Simulation summary

C10H12Br2O4 (space group P2_1/c) by r2SCAN+rVV10 => electron effective mass 4.20 m_0
Fr2SrCdAt6 (space group I4/m) by HSE => computed direct gap Eg^dir 2.40 eV
Gd3SbO3 (space group C2/m) by r2SCAN and PBEsol => ε(0) 30.8
Ba4AuO (space group P21/m) by r²SCAN => elastic constant C44 10.0 GPa, elastic constant C55 8.9 GPa, elastic constant C66 10.5 GPa, elastic constant C15 -4.3 GPa, elastic constant C25 2.8 GPa, elastic constant C35 -3.6 GPa
CaZnIn2 (space group Cmcm) by r²SCAN => Re(ε) at 633 nm -4.5, ε″(633 nm) 34
Ba2GaAl4Ge3 (space group P-4m2) by r²SCAN => ⟨V_Bader⟩(Ba) 26.1 Å3, ⟨V_Bader⟩(Ga) 26.4 Å3, ⟨V_Bader⟩(Al) 13.8 Å3, ⟨V_Bader⟩(Ge) 32.0 Å3
La2Au4AlGe3 (space group P-4m2) by r²SCAN => per-atom electron population of the occupied Al(3p) states 2.2, Al 3p-band center vs. EF (occupied states) -3.56 eV, per-atom electron population of the occupied Ge(4s) states 1.5, Ge 4s-band center vs. EF (occupied states) -8.94 eV, per-atom electron population of the occupied Ge(4p) states 3.0, Ge 4p-band center vs. EF (occupied states) -3.53 eV
HfPtAl (space group P-62m) by r²SCAN => temperature coefficient of resistivity at 300 K 0.35 % per K, 77 K resistivity 12 μΩ-cm, ρ_wire (8 nm, 300 K, best of three axes) 39 μΩ-cm, current-weighted electron mean free path at 300 K 3.1 nm, Drude scattering time τ at 300 K 6.2 fs, electronic contribution to the thermal conductivity at 300 K (Wiedemann–Franz law) 12 W m-1 K-1
Na2AuSbCl6 (space group P1) by r2SCAN+rVV10 => principal EFG component Vzz at the Sb site 6.02 ×10²¹ V/m², EFG asymmetry parameter η at the Sb site 0.91, Sb quadrupolar coupling constant CQ (absolute value) 79.1 MHz, highest pure quadrupole resonance frequency of antimony 21.2 MHz
Sn2OF2 (space group P21/m) by r2SCAN+rVV10 shifted to the HSE06 gap => computed absorption threshold measured from the band-gap energy 1.41 eV, threshold energy for direct absorption of 10 per micrometer 3.64 eV, linear absorption coefficient (direct transitions, 589 nm) 0.00 per μm, ideal solar conversion efficiency of a 0.5 micron thick PV cell without phonon-assisted absorption 0.6 %
Pd2Ag2AuIn2 (space group C2/m) by r²SCAN => density of states at the Fermi energy 0.30 per eV per atom
In2Sb2S3Se3 (space group R3m), -2% (0001) biaxial strain by r2SCAN+D3(BJ) => lowest ω_opt(Γ) (< 0 if imaginary) 17.84 cm^-1
Se (space group C2/m), at 1 GPa by HSE06+D3(BJ) => computed electronic band gap 0.42 eV [observed: Se (hexagonal selenium, P3121) at ambient pressure: band gap = 1.8 eV (quoted experimental value)]
KPaSe2S (space group P4/mmm) by r2SCAN+rVV10 => mean energy of the filled selenium 4p states measured from the valence band edge -2.07 eV, per-atom electron population of the occupied S(3p) states 4.4, mean energy of the filled sulfur 3p states measured from the valence band edge -2.47 eV
NbCo2Al5 (space group I4/mmm) by N12 => atomic volume 13.3 Å³ per atom
Sr2Si5N8 (space group Pmn2_1) by r²SCAN => maximum thickness-shear electromechanical coupling coefficient k² 0.2 %, maximum e31,f 0.16 C/m², largest energy harvesting figure of merit e31,f²/ε 0.2 GPa